First-principles data

Calculations on hexagonal Mn3Ge (space group P63/mmc) (-2.25% uniaxial strain along [0001]) with HISS yield a theoretical electronic band gap of 0.0 eV. Measurements on unstrained Mn3Ge (phase not stated) find a band gap of 0 eV (a metal, no gap).
With LDA, we obtain for half-Heusler TaFeSb (space group F-43m) (+2.4% biaxial strain in the (111) plane) a theoretical electronic band gap of 0.8 eV. As measured, unstrained TaFeSb (F-43m) has a band gap of 0.53 eV (room-temperature FTIR reflectance).
With GW (G₀W₀@HSE06), we obtain for CsNaO (space group P4/nmm) a theoretical electronic band gap of 3.1 eV.
Calculations on CdZnGe2P4 (space group I-4) with HSE06 yield a theoretical electronic band gap of 1.9 eV.
With PBEsol, we obtain for V4TiSSe9 (space group P3m1) a theoretical electronic band gap of 0.0 eV.
Calculations on SrNiRuAs2 (space group I-4m2) with HSE06 yield a theoretical electronic band gap of 0.0 eV.
Calculations on YU2O6 (space group Imm2) with HSE06 yield a theoretical electronic band gap of 1.7 eV.
Calculations on Ca6MgZrIr (space group P4/nmm) with r2SCAN yield a theoretical electronic band gap of 0.0 eV.
Calculations on VRuCoPt (space group Pmmm) with PBEsol+SOC yield a theoretical electronic band gap of 0.0 eV.
Calculations on BaGa2SnSe6 (space group C2/c) with HSE06 yield a theoretical electronic band gap of 1.5 eV. Experiment gives BaGa2SnSe6 (trigonal, R3) a band gap of 1.95 eV.
With HSE06, we obtain for HfPdNiGa (space group F-43m) a theoretical electronic band gap of 0.0 eV.
With DD-RSH-CAM, we obtain for Cs2Y2S3Te (space group P3m1) (-1.5% biaxial strain in the (0001) plane) a theoretical electronic band gap of 2.0 eV.